Calculated properties

## monoclinic Sr3YCo2O8 [Pm]
HSE06 hybrid DFT results
largest sphere-integrated Co moment magnitude: 1.69 μB
largest sphere-integrated O moment magnitude: 0.14 μB

## monoclinic KTi2Se4 [P2/m]
HSE06 hybrid DFT results
largest sphere-integrated Ti moment magnitude: 0.73 μB

## monoclinic Na2Fe2Cl7 [P2_1]
HSE06 hybrid DFT results
largest sphere-integrated Fe moment magnitude: 3.92 μB
largest sphere-integrated Cl moment magnitude: 0.17 μB

## SrAg2AsS4 [I222]
HSE06 hybrid DFT results
largest sphere-integrated S moment magnitude: 0.14 μB

## monoclinic Li3Fe4CrO8 [C2/m]
HSE06 hybrid DFT results
largest sphere-integrated Fe moment magnitude: 4.01 μB
largest sphere-integrated Cr moment magnitude: 2.48 μB
largest sphere-integrated O moment magnitude: 0.21 μB

## K4Ag3F10 [I4/mmm]
HSE06 hybrid DFT results
largest sphere-integrated Ag moment magnitude: 0.62 μB
largest sphere-integrated F moment magnitude: 0.12 μB

## trigonal CsSrUCl6 [P-31c]
HSE06 hybrid DFT results
largest sphere-integrated U moment magnitude: 2.72 μB

## monoclinic KNa2RhF8 [P2/m]
HSE06 hybrid DFT results
largest sphere-integrated Rh moment magnitude: 0.68 μB
largest sphere-integrated F moment magnitude: 0.45 μB

## Sr2CoWO6 [C2/m]
HSE06 hybrid DFT results
largest sphere-integrated Co moment magnitude: 2.64 μB
observed: Sr2CoWO6 (P21/c): ordered moment 2.35 μB (powder, for Co, 4 K, neutron diffraction)

## monoclinic K2IrO4 [C2/m]
HSE06 hybrid DFT results
largest sphere-integrated Ir moment magnitude: 0.36 μB
largest sphere-integrated O moment magnitude: 0.19 μB

## orthorhombic Rb2VO3 [Cmcm]
HSE06 hybrid DFT results
largest sphere-integrated V moment magnitude: 0.74 μB

## La2MgIrO6 [R-3]
HSE06 hybrid DFT results
largest sphere-integrated Ir moment magnitude: 0.51 μB
observed: La2MgIrO6 (P21/c): ordered moment 0.6 μB (for Ir, new refinement of earlier neutron powder data)

## tetragonal K4PdO4 [I4/m]
HSE06 hybrid DFT results
largest sphere-integrated Pd moment magnitude: 0.70 μB
largest sphere-integrated O moment magnitude: 0.28 μB

## KSn2VCl8 [P-1]
HSE06 hybrid DFT results
largest sphere-integrated V moment magnitude: 1.74 μB

## monoclinic vanadium(III) oxyfluoride [C2]
HSE06 hybrid DFT results
largest sphere-integrated V moment magnitude: 1.52 μB

## Rb2BaZn3F12 [R-3m]
HSE06 hybrid DFT results
largest sphere-integrated Zn moment magnitude: 0.21 μB
largest sphere-integrated F moment magnitude: 0.16 μB

## cubic Ra2PmPtO6 [Fm-3m]
HSE06 hybrid DFT results
remark: 4f moments left out
largest sphere-integrated Pt moment magnitude: 0.35 μB

## tetragonal In2CrF4 [I4/mmm]
HSE06 hybrid DFT results
largest sphere-integrated Cr moment magnitude: 3.07 μB

## CaMnF6 [C2/m]
HSE06 hybrid DFT results
largest sphere-integrated Mn moment magnitude: 2.52 μB

## orthorhombic K2NaTiF6 [Immm]
HSE06 hybrid DFT results
largest sphere-integrated Ti moment magnitude: 0.72 μB

## orthorhombic RbOsSbO6 [Imma]
HSE06 hybrid DFT results
largest sphere-integrated Os moment magnitude: 0.83 μB

## rhombohedral Zn2Al3CrO8 [R-3m]
HSE06 hybrid DFT results
largest sphere-integrated Cr moment magnitude: 2.47 μB

## CsCoO2 [Cmce]
HSE06 hybrid DFT results
largest sphere-integrated Co moment magnitude: 2.79 μB
largest sphere-integrated O moment magnitude: 0.37 μB
observed: ordered moment 2.628 μB (for Co, 300 K, neutron powder diffraction)

## cubic Cu6GaO8Cl [Fm-3m]
HSE06 hybrid DFT results
largest sphere-integrated Cu moment magnitude: 0.71 μB
largest sphere-integrated O moment magnitude: 0.11 μB